Ca₃S₄Sb₂Te₂ (R3̄m); MACE-MPA-0+D3(BJ) (machine-learned potential); lowest optical phonon frequency at Γ (imaginary shown as negative) 30.74 cm^-1
calcium gallium germanide Ca₈Ga₂Ge (C2/m); r2SCAN; avg. Bader vol. (Ca) 19.2 Å3; avg. Bader vol. (Ga) 60.5 Å3; avg. Bader vol. (Ge) 60.3 Å3
magnesium vanadium oxide MgV₂O₅ (Cmcm), T/K = 300; r2SCAN+U; cubic-to-harmonic force ratio in percent at classical thermal displacements 15; four-phonon percentage of the total scattering rate of heat-carrying phonons 19; Wigner coherence term as a percentage of total κL 7
B₁₁Cr₁₆Fe₇₃ glass; r2SCAN (remark: a learned potential made the glass); volumetric mass density 7.27 g/cm³
Al3BP3As (Pmm2); GFN1-xTB (tight binding); volume 18.9 Å^3/atom
NaCaBr2Cl (Cmcm); r2SCAN+rVV10; calculated bandgap energy 4.97 eV
potassium lithium molybdenum selenide K₃LiMo₃Se₅ (P1̄), point defect V_{Se}×, under selenium-rich conditions; r2SCAN; defect formation energy 3.22 eV
rhodium platinum antimonide RhPt₃Sb₄ (P2/m); r2SCAN; shear modulus 39.2 GPa; elastic modulus 108 GPa; transverse contraction ratio 0.37; crystal density 12 g/cm³; inverse volume compressibility 141 GPa; universal anisotropy index (5G_V/GR + KV/KR − 6) 0.42
lithium borocarbide (LiBC) (P6₃/mmc); Boltzmann equation in r2SCAN; off-diagonal share of the lattice thermal conductivity at 300 K from r2SCAN Boltzmann transport 0.39 %; anisotropy factor κ_lat(max)/κ_lat(min) at T = 300 K from the BTE with the r2SCAN meta-GGA 4.77; lattice thermal conductivity along the least conductive direction at 300 K (BTE, r2SCAN) 27.11 W/m·K; r2SCAN BTE mode-averaged phonon linewidth normalized by frequency at 300 K 0.70 %; average κL (r2SCAN, 300 K) 95.3 W/m·K
GdGa2 (P6/mmm), (11-20) surface, 8.4 Å film; PBEsol; DOS near EF (about ±0.2 eV) 0.871 states/eV per atom; spin polarisation of the electronic states near the Fermi level -13.38 %; maximum site-projected spin moment 7.080 μB
Cu2HgGeSe2S2 (C2); r2SCAN; shear modulus 26.5 GPa; elastic modulus 70.5 GPa; transverse contraction ratio 0.33; crystal density 6.01 g/cm³; inverse volume compressibility 69.2 GPa; universal anisotropy index (5G_V/GR + KV/KR − 6) 0.90
Rh5GeB2 (Immm); r2SCAN; plasma frequency 3.42 eV; RMS Fermi velocity 3.35 ×10⁵ m/s; electrical resistivity times electron MFP 15.0 ×10⁻¹⁶ Ω m²; smallest intraband plasma frequency 2.71 eV; max. plasma freq. 4.13 eV; figure of merit ρλ along the optimal transport axis 11.2 ×10⁻¹⁶ Ω m²
Mn-Fe-Al compound MnFe₂Al (F4̄3m), point defect V_{Fe}× (next to 4 Al and 4 Fe), 32-atom cell, chemical potentials of the pure elements; PBEsol (remark: doubtful); defect formation energy 1.56 eV
CaCu2GaF8 (C2/m); r2SCAN+U; plasma frequency 0.67 eV; RMS Fermi velocity 0.64 ×10⁵ m/s; electrical resistivity times electron MFP 77.0 ×10⁻¹⁶ Ω m²; smallest intraband plasma frequency 0.25 eV; max. plasma freq. 0.83 eV; figure of merit ρλ along the optimal transport axis 48.0 ×10⁻¹⁶ Ω m²
L12 ZrPt3 (Pm-3m); r2SCAN+rVV10; volume 16.2 Å^3/atom [observed: volume 15.88 Å³/atom (diffraction)]
Y-Pt-Ga compound Y₂Pt₃Ga₅ (Cmc2₁); r2SCAN; average partial charge on yttrium by Bader partitioning 1.74 e; average partial charge on platinum by Bader partitioning -1.61 e; average partial charge on gallium by Bader partitioning 0.27 e